DFT results

Formula	Symmetry	Case	expt.	Method	Remark	Mean atomic volume [Å³/atom]
La3Ga5ZrO14	P321	-	-	r²SCAN+rVV10	-	13.3
NaMg(CO3)2	R-3	-	-	r²SCAN	-	10.8
C4HClN2S2	P21/c	-	volume = 16.40 Å³/atom (100 K, diffraction)	r²SCAN+rVV10	-	15.9
ordered Mg0.5Cd0.5Se0.5S0.5	P3m1	-	-	r²SCAN+rVV10	-	25.4
HgGaCl4	P-1	-	-	LDA	-	24.6
PtPdNiGa	Pmmm	-	-	MACE-MPA-0 (machine-learned potential)	-	14.0
SrAgIn4	Cmcm	-	-	r²SCAN	-	25.9
YNi2B2C	I4/mmm	-	-	HSEsol	-	10.4
ZrCo3As2	C2/m	-	-	r²SCAN	-	13.6
VSn	R-3m	-	-	PBEsol	-	17.5
Hf5TaRu4	P4/mmm	-	-	r²SCAN	-	17.5
Al2RhO5	Cmcm	-	-	r²SCAN	-	10.4
Ba2FePdO6	Fm-3m	-	-	r²SCAN+U	-	12.9
LaRuSiN	P4/nmm	-	-	r²SCAN	-	16.6
Al3BN2P2	P3m1	-	-	PBEsol	-	13.1
Na3TaSe4	I-42m	-	-	HISS	-	32.3
ordered Rb0.25Na0.75O2	I4/mmm	-	-	r²SCAN	-	14.8
K2Sr2NpO6	C2/m	-	-	r²SCAN+U	-	19.0
ZrTiIr4Zn2	P4/mmm	-	-	r²SCAN	-	14.8
W2TiMoS8	P3m1	-	-	rev-vdW-DF2	-	18.2
YRhTe	F-43m	-	-	HSE06	-	22.6
Mg3Pd4Au	Pmmm	-	-	r²SCAN	-	15.8
Ti3NbSe2	P4mm	-	-	r²SCAN	-	19.1
V7SiO20	P-1	-	-	r²SCANh	-	13.8
Ga2VPO8	P-4	1 + 1 superlattice	-	r²SCAN	-	16.6
La2IrS	R-3m	-	-	r²SCAN+rVV10	-	26.1
V6CrMo3Al2	I4mm	-	-	HSE06	-	13.8
PtIn8O8	Fm-3m	-	-	r²SCAN	-	15.9
Sn2Ge2Te7Se	P1	-	-	HISS	doubtful: it relaxed to a cell whose proportions differ from the given one's by over 8%	35.9
BaPbSi2O6	Cmcm	-	volume = 15.51 Å³/atom (296 K, diffraction)	r²SCAN	-	15.7
Mg6PtZn	I4/mmm	-	-	r²SCAN	-	19.1
Zr3Ge2AsSeS2	P4/nmm	-	-	r²SCAN	-	18.5